DFT results

We ran DFT (r2SCAN) on AuCu$_2$Ti$_3$ (space group P4mm) and found that its log moment slope with log volume is 1.93.

When CrMo$_4$V$_4$ (space group I4/mmm) is calculated with DFT (r2SCAN), the log moment slope with log volume is 8.72 and the hydrostatic bulk modulus is 209 GPa.

We ran DFT (r2SCAN) on ordered Ti$_3$Ga$_{0.5}$Al$_{0.5}$ (space group P-6m2) and found that its log moment slope with log volume is 11.1 and its hydrostatic bulk modulus is 116 GPa.

When FeMnSi$_4$ (space group P4/mmm) is calculated with DFT (r2SCAN), the log moment slope with log volume is 2.68 and the hydrostatic bulk modulus is 188 GPa.

When Ti2PdZn8 (space group C2/m) is calculated with DFT (r2SCAN), the log moment slope with log volume is 1.57 and the hydrostatic bulk modulus is 112 GPa.

When Ir$_2$Zr$_2$Sc (space group Cmcm) is calculated with DFT (r2SCAN), the log moment slope with log volume is 2.76 and the hydrostatic bulk modulus is 157 GPa.

When Nb$_4$FeTe$_4$ (space group Pbam) is calculated with r2SCAN+rVV10, the log moment slope with log volume is 0.29 and the hydrostatic bulk modulus is 21.5 GPa.

We ran DFT (r2SCAN) on Mo$_3$VTa$_4$ (space group Pmmm) and found that its log moment slope with log volume is 3.57 and its hydrostatic bulk modulus is 211 GPa.

We ran DFT (r2SCAN) on TiSc$_5$ (space group Cmmm) and found that its log moment slope with log volume is 0.10 and its hydrostatic bulk modulus is 60.2 GPa.

We ran DFT (r2SCAN) on InRhTi$_2$ (space group P4/mmm) and found that its log moment slope with log volume is 1.43 and its hydrostatic bulk modulus is 130 GPa.

We ran DFT (r2SCAN) on Ag$_4$Sc$_3$ (space group I4/mmm) and found that its log moment slope with log volume is -0.23 and its hydrostatic bulk modulus is 87.4 GPa.

When PdEuSb (space group Pnma) is calculated with DFT (r2SCAN), the log moment slope with log volume is 0.03 and the hydrostatic bulk modulus is 74.3 GPa.

We ran DFT (r2SCAN) on Ca6LaZn2 (space group C2/m) and found that its log moment slope with log volume is 2.25 and its hydrostatic bulk modulus is 23.0 GPa.

We ran DFT (r2SCAN) on ZnCa$_2$Si$_2$ (space group C2/m) and found that its log moment slope with log volume is 1.25 and its hydrostatic bulk modulus is 53.9 GPa.

When Rh$_4$Mn$_3$Sb (space group I4/mmm) is calculated with DFT (r2SCAN), the log moment slope with log volume is 0.19 and the hydrostatic bulk modulus is 184 GPa.

We ran DFT (r2SCAN) on Ag7CuF12 (space group R-3) and found that its log moment slope with log volume is -0.02 and its hydrostatic bulk modulus is 48.8 GPa.

We ran DFT (r2SCAN) on Ag$_2$CoLa$_8$ (space group C2/m) and found that its log moment slope with log volume is 2.42 and its hydrostatic bulk modulus is 28.7 GPa.

We ran DFT (r2SCAN) on Sn$_6$Fe$_4$Sc (space group I-42m) and found that its log moment slope with log volume is 0.97 and its hydrostatic bulk modulus is 76.5 GPa.

We ran DFT (r2SCAN) on WMo2MnB4 (space group Amm2) and found that its log moment slope with log volume is 1.85 and its hydrostatic bulk modulus is 291 GPa.

We ran r2SCAN+U on Fe$_2$CuBa$_2$F$_{14}$ (space group C2/c) and found that its log moment slope with log volume is -0.06 and its hydrostatic bulk modulus is 36.2 GPa.

We ran DFT (r2SCAN) on CuCa$_3$ON$_2$ (space group P4/mmm) and found that its log moment slope with log volume is 0.05 and its hydrostatic bulk modulus is 98.4 GPa.

Experiment gives Cr3C2 (Pnma) a bulk modulus of 319 GPa (polycrystal, ultrasonic interferometry). When Cr3C2 (space group Cmcm) is calculated with DFT (r2SCAN), the log moment slope with log volume is 3.09 and the hydrostatic bulk modulus is 233 GPa.

We ran DFT (r2SCAN) on VNb$_3$S$_6$ (space group P6$_3$22) and found that its log moment slope with log volume is 0.87 and its hydrostatic bulk modulus is 97.0 GPa.

When Gd2Co17 (space group R-3m) is calculated with DFT (r2SCAN), the log moment slope with log volume is 0.46.